Q: What does r2SCAN + spin-orbit coupling give for p-type carriers in Tl<sub>3</sub>SbS<sub>3</sub> (R3m, #160) (remark: The undoped crystal's own electrons and holes change the coefficient by 10 μV/K or more up to 10¹⁸ per cm³ at 900 K, and the second set's often at heavier doping and lower temperature too. Those values hang on the gap, and on giving electrons and holes the same relaxation time. r2SCAN usually makes a gap too narrow. HSE06 gives these bands a gap of 1.58 eV)?
A: The maximum PF/τ at 300 K with a Seebeck coefficient of at least 100 μV/K in magnitude is 14 ×10¹⁰ W/(m K² s).

Task: estimate the r2SCAN result for CaMnO<sub>3</sub> (calcium manganate) (P6<sub>3</sub>22, #182).
Answer: MFA critical temperature T<sub>c</sub> 527 K, Curie–Weiss temperature -498 K, energy span of the magnon dispersion 99 meV, highest magnon speed 37 km/s and lowest spin-wave speed c<sub>min</sub> 3.7 km/s

Experiment gives FeCr2S4 (Fd-3m) an ordered moment of 4.2 μB (for Fe, at 4.2 K, by neutron diffraction, on a powder) and an ordered moment of 2.64 μB (cubic spinel, for Cr, 4 K, neutron powder diffraction).
Q: What does MS2 give for spinel iron thiochromite?
A: The m<sub>spin</sub>(Fe) is 3.18 μ_B and the m<sub>spin</sub>(Cr) is 2.61 μ_B.

Q: What does r2SCAN give for Na<sub>2</sub>(SH)I (P2<sub>1</sub>/m, #11)?
A: The compression modulus is 20 GPa.

Task: estimate the r2SCAN+rVV10 result for amorphous tantalum zirconium oxide (Ta<sub>0.61</sub>Zr<sub>0.39</sub>O<sub>2.305</sub>) (remark: a learned potential made the glass).
Answer: Cahill-Watson-Pohl minimum thermal conductivity at T = 300 K 0.84 W/(m K), high-temperature k<sub>min</sub> from the Cahill model 0.92 W/(m K), longitudinal sound velocity 4.56 km/s and transverse sound velocity 2.39 km/s

Q: What does PBEsol give for hexagonal tripotassium antimonide (remark: without LO-TO splitting)?
A: The highest-frequency Γ mode without LO–TO splitting is 132 cm-1.

Task: estimate the r2SCAN+rVV10 result for 6H-cadmium(II) iodide (P-3m1, #164).
Answer: conduction-band density-of-states effective mass 1.4 mₑ, effective conduction band density of states (300 K) 4e+19 cm^-3, E<sub>CB2</sub> − E<sub>CB1</sub> 0.09 eV, m<sub>h</sub>* 1.5 mₑ, m*<sub>DOS</sub>,h 5.6 mₑ and hole effective density of states (Nv) at 300 K 3.4e+20 cm^-3

In the lab, CuInO2 (R-3m) shows a volume of 13.60 Å³/atom (diffraction).
Q: What does r2SCAN+U+rVV10 give for delafossite copper indium oxide (R-3m, #166)?
A: The volume per atom is 14 Å3/atom.